At the DFT (PBEsol) level, Al8AuPt3 (Pm-3m, no. 221) shows a near-Fermi-level density of states (DOS, window half-width ≈ 0.4 eV) of 0.368 states/eV per atom, a G_H of 36.31 GPa, an isotropic Young's modulus in the Voigt–Reuss–Hill (VRH) scheme of 99.78 GPa, a highest phonon frequency at q = 0 for the cell used in the calculation of 330.7 cm⁻¹, a Poisson's ratio (Voigt–Reuss–Hill average) of 0.374 and a polycrystalline longitudinal elastic wave velocity v_l of 4.759 km s⁻¹.

According to DFT (PBEsol), AuCsSe3 (C2/c, no. 15) (+2.4% shear strain between [001] and [010]) has a calculated band gap of 0.72 eV.

According to BEEF-vdW, the (001) surface of GaTaSc (P4/nmm, no. 129) (14.9 Å film) (remark: doubtful) has a near-Fermi-level density of states (DOS, window half-width ≈ 0.2 eV) of 0.555 states/eV per atom.

At the DFT (r2SCAN) level, the (301) surface of Y4Sb3O (I-42d, no. 122) shows a γ_surf of 0.76 J m⁻².

According to DFT (r2SCAN), Hg2CdMgSe4 (I-42m, no. 121) has a cell length a of 6.127 Å and a lattice parameter c of 12.15 Å.

At the r2SCAN+rVV10 level, Sr3Na3Sb2As (P-62m, no. 189) shows an unsigned quadrupole coupling constant (QCC) of Sr of 30.5 MHz, a highest ν_NQR(Sr) of 5.07 MHz, an antimony electric field gradient (V_zz) of -2.57 ×10²¹ V/m², a Sb quadrupolar asymmetry parameter η_Q of 0.00, an unsigned quadrupole coupling constant (QCC) of Sb of 33.7 MHz and a highest ν_NQR(Sb) of 10.1 MHz.

According to r2SCAN+rVV10, Bi2ZnRa2 (Ibam, no. 72) has a bismuth electric field gradient (V_zz) of -33.7 ×10²¹ V/m², a Bi quadrupolar asymmetry parameter η_Q of 0.13, an unsigned quadrupole coupling constant (QCC) of Bi of 344 MHz and a highest ν_NQR(Bi) of 57.3 MHz.

According to DFT (r2SCAN), Ga2ZnNb (P4/mmm, no. 123) has a product of resistivity and electron mean free path along the least favourable axis of 11.9 ×10⁻¹⁶ Ω m².

According to r2SCAN with HSE06 band edges, substitutional magnesium on the copper site in Cu2La2O2TeS (P4mm, no. 99) (in the growth that favours it most) (remark: further charges may be stable) has a formation energy (charge +1, Fermi level at VBM) of 0.84 eV, a formation energy (charge 0, Fermi level at VBM) of 2.81 eV and a formation energy (charge -1, Fermi level at VBM) of 4.67 eV.

At the DFT (r2SCAN) level, the (011) surface of CuPO3F (P-1, no. 2) (F-terminated, with O beneath, from the bulk band edges) shows a surface EA of 6.12 eV.

At the r2SCAN shifted to the HSE06 gap level, Lu2LiRbO4 (Cmcm, no. 63) shows a refractive index in the long-wavelength limit of 1.87, an optical dielectric constant of 3.48, a n at 589 nm of 1.89, a long-wavelength birefringence of 0.032, an optical birefringence at 589 nm of 0.035 and a ν_d of 47.

According to r2SCAN+rVV10, ZrCs4O4 (P2_1/c, no. 14) (at 300 K) has a median mean free path Λ of thermal energy carriers of 7.2 nm, a median heat-carrier speed of 1.3 km s⁻¹ and a median lifetime of heat-carrying phonons of 5.5 ps.

At the DFT (PBEsol) level, Ti2PtNi (P21/m) shows a mean atomic volume of 14.1 Å³/atom.

At the DFT (r2SCAN) level, Na3EuC3O9 (Ama2, no. 40) shows a per-atom electron population of the occupied Eu(5d) states of 1.1, a centroid of the occupied Eu 5d PDOS (E_VBM = 0) of -4.13 eV, a per-atom electron population of the occupied Eu(4f) states of 6.2, a centroid of the occupied Eu 4f PDOS (E_VBM = 0) of -0.96 eV, a per-atom electron population of the occupied C(2p) states of 1.4 and a centroid of the occupied C 2p PDOS (E_VBM = 0) of -6.05 eV.

At the DFT (r2SCAN) level, GaTa2B (P6_3/mmc, no. 194) shows an elastic shear modulus of 119 GPa, a Young's modulus of 295 GPa, a Poisson's ratio ν of 0.24, a mass density of 12.4 g/cm³, a K of 187 GPa and a Ranganathan–Ostoja-Starzewski anisotropy index of 0.23.

According to DFT (r2SCAN), Co8Mn (I4/mmm, no. 139) has a spectral width of the hyperbolic regime of 0.00 eV and a mean ε2 over 800–2500 nm (interband only, no Drude term) of 35.

Measurements on Ge2TeSe (alloy, R3m) find a bulk modulus of 43 GPa (synchrotron powder XRD in a diamond anvil cell). At the r2SCAN+rVV10 level, Ge2TeSe (R3m, no. 160) shows a bulk modulus B of 39 GPa.

According to hybrid DFT (HSE06), IrBiSb (P21/c) has a calculated band gap of 0.23 eV.

As measured, unstrained Na (bcc, Im-3m) has a band gap of 0 eV (a metal, no gap). At the DFT (r2SCAN) level, bcc Na (-0.75% biaxial strain in the (111) plane) shows a calculated band gap of 0.00 eV.

At the r2SCAN+D3(BJ) level, C18H10F2N2O4 (P-1, no. 2) shows a heat of formation of -0.31 eV per atom.

At the hybrid DFT (HSE06) level, LaZnSi (P-6m2) (+1% biaxial strain in the (0001) plane) (remark: without LO-TO splitting) shows an ω_max(Γ) of 307 cm⁻¹.

At the DFT (r2SCAN) level, Ga3Ni4Y2Si (P-4m2, no. 115) shows a plasma energy ħω_p of 4.53 eV, a √⟨v_F²⟩ of 4.96 ×10⁵ m/s, an electrical resistivity times electron MFP of 12.4 ×10⁻¹⁶ Ω m², a ħω_p,min of 3.62 eV, a maximum plasma frequency of 4.92 eV and a resistivity scaling figure of merit ρλ for the best axis of 10.3 ×10⁻¹⁶ Ω m².

According to DFT (r2SCAN), ScFe3Ge2 (P63/mmc) has a NN Fe–Ge separation of 2.39 Å, a minimum Fe–Fe interatomic distance of 2.48 Å and a NN Sc–Ge separation of 2.83 Å.

At the DFT (r2SCAN) level, CuAgK2Te2 (P-6m2, no. 187) shows an elastic constant C13 of 11.39 GPa, an elastic constant C33 of 28.87 GPa, an elastic constant C44 of 13.22 GPa, a Poisson's ratio (Voigt–Reuss–Hill average) of 0.249, a polycrystalline longitudinal elastic wave velocity v_l of 3.366 km s⁻¹ and a transverse wave speed c_T in a polycrystalline solid of 1.946 km s⁻¹.

According to BSE on r2SCAN, Zr5Mg2O12 (P-1, no. 2) has an oxygen K-edge XANES linear dichroic signal of 2.10 Mb and a Bethe-Salpeter exciton binding energy E_b of the first O 1s absorption peak of 0.9 eV.

At the r2SCAN+rVV10 level, SiAsSe (Pnna) (at 300 K) shows a single-grain lattice thermal conductivity κ_l (a axis, 100 nm grain) of 4.8 W/m-K, a lattice thermal conductivity κ_L of an individual 100 nm crystallite along the b axis of 4.8 W/m-K and a lattice contribution to the thermal conductivity along c within one grain of size 100 nm of 0.57 W/m-K.

At the DFT (r2SCAN) level, GaCaLiP2 (C2/m, no. 12) shows a hole effective mass along the b axis of 0.19 m_e, a m_h* (11° from c*) of 0.66 m_e and a hole effective mass m_h* at 11° from [100] of 6.6 m_e.

At the DFT (r2SCAN) level, amorphous 54SiO2–24.1B2O3–21.9Al2O3 (mol%) (remark: a learned potential made the glass) shows a static dielectric constant ε_0 of 4.617.

At the DFT (r2SCAN) level, Ga4In2Mg (Cmmm, no. 65) shows an average net Bader charge per Mg atom of 1.54 e, an average net Bader charge per In atom of 0.13 e and an average net Bader charge per Ga atom of -0.45 e.

At the r2SCAN+rVV10 level, BiS2 (C2/m, no. 12) shows a r2SCAN-BTE phonon thermal conductivity at 300 K, maximised over all directions of 2.52 W/m-K.

According to r2SCAN+U+rVV10 and HSE06, FeCO5 (P1, no. 1) has a frequency of the strongest IR mode of 1364 cm⁻¹, an infrared intensity I_IR of the strongest IR-active phonon of 1977 km/mol, a ΣI_IR of 6368 km/mol and a highest polar LO phonon frequency of 1578 cm⁻¹.

When SnCdAs2 (I-42d) is measured, the Young's modulus is 75.3 GPa. At the revPBE level, chalcopyrite SnCdAs2 shows a G (polycrystalline average) of 22.3 GPa, a polycrystalline elastic modulus E of 57.2 GPa, an isotropic Poisson's ratio of 0.281, an elastic constant C11 of 63.3 GPa, an elastic constant C12 of 33.4 GPa and an elastic constant C13 of 33.9 GPa.